{"compound": "SnPt2S2Se4", "space_group": "Cm", "method": "DFT (LDA)", "remark": "doubtful: it relaxed to a cell whose proportions differ from the given one's by over 8%", "volume [Å³/atom]": 20.4}
{"compound": "AsCsLi2", "space_group": "#59", "method": "r²SCAN+rVV10", "volume [Å³/atom]": 26.4}
{"compound": "CsFeO2", "space_group": "#182", "method": "r²SCAN+U", "volume [Å³/atom]": 19.2}
{"compound": "AuNiPd6", "space_group": "#123", "system": "spins alternating (001) planes", "method": "DFT-PBEsol", "volume [Å³/atom]": 14.4}
{"compound": "Ba2SrY3Ag3Sn3", "space_group": "Imm2", "method": "DFT-PBEsol", "volume [Å³/atom]": 28.2}
{"compound": "C15 Laves phase GdRu2", "space_group": "#227", "method": "DFT-r2SCAN", "volume [Å³/atom]": 18.2}
{"compound": "Br4Na2Zn", "space_group": "#65", "system": "+1% biaxial strain in the (001) plane", "lab value": "unstrained Br4Na2Zn (Pnma): volume 29.81 Å³/atom (diffraction)", "method": "DFT-HSE06", "volume [Å³/atom]": 29.1}
{"compound": "CuNb3Ru4", "space_group": "#139", "system": "-2.4% biaxial strain in the (001) plane", "method": "DFT-HSE06", "volume [Å³/atom]": 14.5}